Calculated properties

1. AlCoO3 (R-3): r²SCAN+rVV10 cell volume per atom 8 A^3/atom
2. O12WY6 (R-3): r²SCAN+rVV10 cell volume per atom 13 A^3/atom [lab value: volume = 13.48 Å³/atom (diffraction)]
3. As3O14Sr5 (P6_3/m): r2SCAN cell volume per atom 15 A^3/atom
4. SSbSeSnY4 (P2/m): vdW-DF2 cell volume per atom 28 A^3/atom
5. Mn4Si4Zr3 (Immm): r2SCAN cell volume per atom 16 A^3/atom
6. PdNi2InSb (P3m1): HSE12 cell volume per atom 16 A^3/atom
7. CdGa4Sb4Se (R3m): PBEsol cell volume per atom 28 A^3/atom
8. Al2In2N3Sb (Pm): HSE06 cell volume per atom 17 A^3/atom
9. Ba2Fe2N3Na (C2/c): MACE-MPA-0 (machine-learned potential) cell volume per atom 18 A^3/atom
10. BiCaSbZn (I4/mmm), -0.5% biaxial strain in the (100) plane: PBEsol cell volume per atom 25 A^3/atom
11. Ag3S4Ti (I-42m): r2SCAN cell volume per atom 23 A^3/atom
12. Br6Cs2IrK (Fm-3m): PBE0-1/3 cell volume per atom 36 A^3/atom
13. Mg2Sr3 (P4/mbm): r2SCAN cell volume per atom 43 A^3/atom
14. Ce2In8Pd (P4/mmm): PBEsol cell volume per atom 24 A^3/atom
15. Ba2ScAg3Sb4 (P-4m2): r²SCAN+rVV10 cell volume per atom 28 A^3/atom
16. Rb2Be(SO4)2·2H2O (P2_1/c): r2SCAN cell volume per atom 13 A^3/atom
17. C18H10Cl2O2S2 (P-1): HSE06+D3 cell volume per atom 12 A^3/atom [lab value: volume = 11.20 Å³/atom (130 K, diffraction)]
18. BaGaInMg2 (I4mm): HSE06 cell volume per atom 28 A^3/atom
19. chalcostibite copper antimony disulfide, -1.6% biaxial strain in the (001) plane: WC cell volume per atom 20 A^3/atom [lab value: unstrained CuSbS2 (Pnma): volume = 20.69 Å³/atom (diffraction)]
20. YCu3Se3 (R-3): r2SCAN cell volume per atom 20 A^3/atom
21. LiCaMgAlS4 (Pc): r2SCAN cell volume per atom 23 A^3/atom
22. AgInLaMg (F-43m): PET-OMAD-S (machine-learned potential) cell volume per atom 24 A^3/atom
23. MoSi3C4 (Pmm2), Pmm2 order: r2SCAN cell volume per atom 11 A^3/atom
24. IrSiTi (Pnma): r2SCAN cell volume per atom 14 A^3/atom
25. CGa6Zr10 (P-31m): r2SCAN cell volume per atom 19 A^3/atom
26. Chevrel-phase Mo3Se4: PBEsol cell volume per atom 21 A^3/atom [lab value: volume = 21.06 Å³/atom (diffraction)]
27. LaZr2F11 (Ibam): r2SCAN cell volume per atom 16 A^3/atom
28. Nb3Mo2 (I4/mmm): r2SCAN cell volume per atom 17 A^3/atom
29. FeNiPdPt (P2/m): EAM (force field) cell volume per atom 13 A^3/atom
30. Al2GaO6Sc (P-3m1), -3% uniaxial strain along [0001]: PBEsol cell volume per atom 10 A^3/atom
31. C5H4N2S2 (P2_1/m): MACE-MPA-0+D3(BJ) (machine-learned potential) cell volume per atom 13 A^3/atom
32. Al3Hf4N3Y2 (C2/c): r2SCAN cell volume per atom 17 A^3/atom